Within SevenNet-0 (machine-learned potential), tetragonal Ti₅Ni₃ (P4/mmm, tetragonal) is found to have a formation energy per atom of -0.4 eV atom⁻¹.
Within optB88-vdW, tetragonal PtCu₆Zn (P4/mmm, tetragonal) (remark: doubtful: it includes the strain energy of another functional's geometry) is found to have a formation energy per atom of -0.1 eV atom⁻¹.
Within r2SCAN+U+rVV10, triclinic TlHg₂MnCl₈ (P-1, triclinic) is found to have a formation energy per atom of -1.0 eV atom⁻¹.
Within r²SCAN, trigonal AlSiP (P3m1, trigonal) is found to have a formation energy per atom of -0.4 eV atom⁻¹.
Within PET-MAD-S 1.6 (machine-learned potential), orthorhombic Ga₄NP₃ (Amm2, orthorhombic) is found to have a formation energy per atom of -0.4 eV atom⁻¹.
monoclinic ordered LuTa₀.₅Nb₀.₅O₄ (P2, monoclinic) was studied in PBEsol, where its formation energy per atom equals -3.3 eV atom⁻¹.
monoclinic Na₆Cl₅F (C2/m, monoclinic) was studied in r²SCAN, where its formation energy per atom equals -2.2 eV atom⁻¹.
Within r2SCAN+rVV10, TaSe2 (R-3m) (remark: doubtful: it includes the strain energy of another functional's geometry) is found to have a formation energy per atom of -0.9 eV atom⁻¹.
Within rev-vdW-DF2, NbNi3 (Pmmn) is found to have a formation energy per atom of -0.3 eV atom⁻¹. As measured, NbNi3 (Pmmn) has a formation enthalpy of -130 kJ/mol (by calorimetry).
Within r2SCAN+U, CeUVO6 (P-31c) is found to have a formation energy per atom of -3.2 eV atom⁻¹.
rhombohedral ordered Cd₀.₅Zn₀.₅In₂O₄ (R3m, rhombohedral) was studied in LDA (remark: doubtful: it includes the strain energy of another functional's geometry), where its formation energy per atom equals -1.7 eV atom⁻¹.
hexagonal ordered ZrPtGa₀.₅Al₀.₅ (P-6m2, hexagonal) was studied in HSE06 (remark: doubtful: it includes the strain energy of another functional's geometry), where its formation energy per atom equals -1.1 eV atom⁻¹.